Simulation summary

When Cu2 Se2 Tl1 (space group I4/mmm) is calculated with r2SCAN, the energy of formation is -0.32 eV/atom. Experiment gives it a formation enthalpy of -118.6 kJ/mol, or -0.2459 eV/atom (298 K, EMF of cells with a Cu+ solid electrolyte).

When C1 Ta1 V1 (space group P3m1) is calculated with PBEsol, the density of states within about 0.2 eV of the Fermi level is 0.390 states/eV per atom, the mean Fermi velocity is 2.597 10⁵ m/s, the shear modulus (Hill average) is 127.6 GPa, the Young's modulus (Hill average) is 327.1 GPa, the elastic constant C11 is 473.0 GPa and the elastic constant C12 is 149.9 GPa.

When TaNbS2Cl6 (space group P-1) (compare: mixture) is calculated with RPBE, the volume in RPBE is 39.29 Å³ per atom and the formation energy in RPBE is -1.198 eV per atom.

We ran r2SCAN on In1 O1 (space group I4/mmm) and found that its density is 5.97 g/cm³, its energy above competing phases is -5 meV/atom and its cohesive energy is 4.17 eV/atom.

When ordered In$_{0.5}$Al$_{0.5}$N (space group R$\bar{3}$m) (shear strain of +3.38% between the [1$\bar{1}$00] and [0001] directions) is calculated with HSE06@PBE, the calculated band gap is 3.02 eV. Experiment gives In0.5Al0.5N (alloy, wurtzite, P63mc) an optical gap of 2.56 eV (film, sputtered on sapphire, degenerate n-type 10^20-10^21 cm-3, Burstein-Moss shifted).

When ZnTe with 8% MgTe, doped with 10^18.7 cm⁻³ Li, grown at 925 °C with anion share 1 and 10^−2.5 bar of hydrogen, annealed at 900 °C is calculated with VASP (PBEsol with hybrid band edges), the log10 of the holes per cm³ is 18.11 and the supersaturation is -0.435 eV.

When ordered Rb$_{0.5}$K$_{0.25}$Na$_{0.25}$S (space group C2) is calculated with r²SCAN+rVV10, the density is 2.51 g/cm³, the energy above competing phases is 68 meV/atom and the cohesive energy is 3.04 eV/atom.

We ran PBEsol on NaMgGe (space group P4/nmm) and found that its density is 2.844 g/cm³, its mean distance to the nearest neighbour is 2.892 Å, its lattice constant a is 4.249 Å, its lattice constant c is 7.756 Å and its mean distance from the Mg site to its 8 nearest neighbours is 2.896 Å.